Simulation summary

We ran GGA-PBEsol on Ca2 P2 Zn1 (space group I4/mmm) and found that its volume is 25.0 Å³ per atom. We ran r²SCAN on Ir2 Ni1 Rh1 (space group P4/nmm) (wavelength: 633, thickness: 10) and found that its chroma C* is 1, its share of sunlight that a flat surface absorbs is 23 %, its share of daylight that a film 10 nm thick passes is 8 % and its width of the hyperbolic range of photon energy is 0.00 eV. We ran r2SCAN+rVV10 on Cs1 Lu1 S2 (space group P6_3/mmc) and found that its static dielectric constant is 11.1. We ran HSEsol on Bi1 Hf2 O6 Rb1 (space group Amm2) and found that its magnetic moment is 0.00 μB per atom. When Al1 Ba1 Ge1 (space group P-6m2) is calculated with r²SCAN, the elastic Debye temperature is 307.4 K. We ran r²SCAN on CsCl-type ScAl and found that its density is 3.12 g/cm³, its energy above competing phases is 7 meV/atom, its cohesive energy is 4.28 eV/atom and its states at Fermi level is 0.36 per eV per atom. When TaW2CN2 (space group P-6m2) is calculated with r²SCAN, the formation energy is -0.64 eV per atom. When strontium amide (space group I4_1/amd) is calculated with HSE, the theoretical band gap is 3.75 eV. When Cr1 F4 Sr1 (space group I4/mcm) is calculated with GGA-PBE, the magnetic moment is 0.00 μB per atom. We ran r2SCAN+U on F1 Li2 Mn1 O2 (space group C2/m) and found that its formation energy is -2.49 eV per atom. When palladium tetrafluoride (space group Fdd2) is calculated with r²SCAN, the share of the lattice thermal conductivity that is tunnelling between modes at 300 K by the Boltzmann equation in r2SCAN is 6 %, the ratio of the lattice thermal conductivity in r2SCAN at 300 K in the best direction to that in the worst is 1.9, the lattice thermal conductivity in r2SCAN at 300 K in the worst direction is 2.74 W/(m K), the mean width of the phonons, as a share of their frequency, in r2SCAN at 300 K is 2.3 %, the lattice thermal conductivity in its best direction at 300 K by the Boltzmann equation in r2SCAN is 5.29 W/(m K) and the free path beyond which half of the heat is carried at 300 K by the Boltzmann equation in r2SCAN is 18.0 nm. When a two-dimensional crystal of Al1 Cd1 In1 S4 is calculated with LDA, the theoretical band gap is 0.80 eV. We ran PBE0 on nevskite (bismuth monoselenide) (space group P-3m1) and found that its theoretical widest gap near the Fermi level is 0.786 eV and its theoretical gap between filled and empty levels is 0.786 eV. We ran HSE on K1 Nb1 O6 Sr1 Tc1 (space group F-43m) and found that its volume is 12.5 Å³ per atom. When In1 Na1 Se2 (space group R-3m) is calculated with GGA-PBE, the elastic constant C33 is 56.62 GPa, the elastic constant C44 is 19.77 GPa, the Poisson's ratio (Hill average) is 0.243, the longitudinal speed of sound in a polycrystal is 3.757 km/s, the transverse speed of sound in a polycrystal is 2.190 km/s and the elastic Debye temperature is 246.6 K. We ran GGA-PBEsol on zinc oxide (space group F-43m) (-2.4% uniaxial strain along [110]) and found that its Poisson's ratio (Hill average) is 0.384, its longitudinal speed of sound in a polycrystal is 5.899 km/s, its transverse speed of sound in a polycrystal is 2.559 km/s and its elastic Debye temperature is 379.1 K. As measured, unstrained ZnO (P63mc) has a longitudinal speed of sound of 6.4 km/s (300 K), a transverse speed of sound of 2.84 km/s (Voigt-Reuss-Hill average of measured elastic constants) and a Debye temperature of 416 K. As measured, unstrained ZnO (wurtzite, P63mc) has a Poisson's ratio of 0.356 (Voigt average from measured single-crystal stiffnesses). When CsAlSe2 (space group C2/c) is calculated with r²SCAN, the electronic permittivity is 3.63, the lowest optical vibration at Γ is 31 cm⁻¹ and the highest vibration at Γ, with the longitudinal shift is 441 cm⁻¹. When Sr3CrRuO7 (space group I4mm) (double counting: following, kelvin: 600) is calculated with PBEsol+DMFT at 600 K, the magnetic ions' share of the states at the poorer edge of the gap by DMFT, taken as 0 if there is no gap or a wide band sets it is 43 %. We ran r2SCAN+rVV10 on F6 Pb1 Th1 (space group C2) and found that its magnetic moment is 0.00 μB per atom. When zinc-blende GaAs (space group F-43m) (at 6 GPa) is calculated with PET-OMAD-S (machine-learned potential), the longitudinal speed of sound in a polycrystal is 5.020 km/s, the transverse speed of sound in a polycrystal is 2.606 km/s and the elastic Debye temperature is 314.6 K. Experimentally, GaAs (F-43m) at ambient pressure has a longitudinal speed of sound of 5.15 km/s (acoustic velocity for backward Brillouin scattering) and a transverse speed of sound of 3.35 km/s (300 K). Experimentally, GaAs (zincblende, F-43m) at ambient pressure has a Debye temperature of 355 K. When Na2ZnSi2O6 (space group Fdd2) is calculated with r²SCAN, the density is 3.12 g/cm³, the energy above competing phases is -3 meV/atom and the cohesive energy is 5.27 eV/atom. Measurements on it find a density of 3.1 g/cm³ (zinc chkalovite). When Hf3 N1 Rh1 (space group Cmcm) is calculated with r2SCAN, from the Fermi surface, the mean plasma frequency is 3.04 eV. We ran r2SCAN+U on La2 Li1 Mn1 O6 (space group P2_1/c) and found that its largest atomic moment is 2.52 μB, its magnetisation is 0.20 T, its size of the spin polarisation at Fermi level is 100 % and its lead of parallel spins over the best other order is 26 meV per magnetic atom. We ran GGA-PBEsol on cadmium metaarsenate (space group P-31m) (+0.75% uniaxial strain along [0001]) and found that its lowest optical phonon at the zone centre (negative if imaginary) is 129.8 cm⁻¹, its mean lattice thermal conductivity at 300 K is 10.03 W/(m K), its lattice thermal conductivity across the c axis at 300 K is 12.40 W/(m K), its lattice thermal conductivity along the c axis at 300 K is 5.268 W/(m K) and its mean lattice thermal conductivity at 300 K with a single isotope of each element is 10.16 W/(m K). When Al1 N2 Sc1 (space group P-4m2) (+1.5% biaxial strain in the (100) plane) is calculated with GGA-PBEsol, the lowest optical phonon at the zone centre (negative if imaginary) is 261.0 cm⁻¹, the mean lattice thermal conductivity at 300 K is 77.03 W/(m K), the lattice thermal conductivity across the c axis at 300 K is 88.48 W/(m K), the lattice thermal conductivity along the c axis at 300 K is 54.12 W/(m K) and the mean lattice thermal conductivity at 300 K with a single isotope of each element is 77.08 W/(m K). When Mn4 S3 Se1 (space group P4/mmm) is calculated with HSE, the theoretical least direct gap is 2.75 eV. When Ag1 Cl6 Rb2 Sc1 (space group Fm-3m) is calculated with r2SCAN+rVV10, the density is 3.28 g/cm³, the energy above competing phases is 1 meV/atom and the cohesive energy is 3.81 eV/atom. We ran r²SCAN on SrIn2O4 (space group Pnma) and found that its electron effective mass is 0.28 electron masses. We ran HSE on Bi1 K1 Te2 (space group R-3m) and found that its theoretical least direct gap is 1.86 eV, its density is 5.64 g/cm³ and its energy above competing phases is -48 meV/atom. When F1 O2 Rb1 Se1 (space group Ama2) is calculated with r²SCAN, the magnetic moment is 0.00 μB per atom. When Cl3 H1 Na4 (space group Pm-3m) is calculated with GGA-PBEsol, the mean electronic relative permittivity is 2.688, the long-wavelength refractive index (mean over directions) is 1.639 and the birefringence (extraordinary less ordinary index) is 0.000. When In2 Nb1 S2 (space group R3m) is calculated with r2SCAN+rVV10, the magnetic moment is 0.00 μB per atom.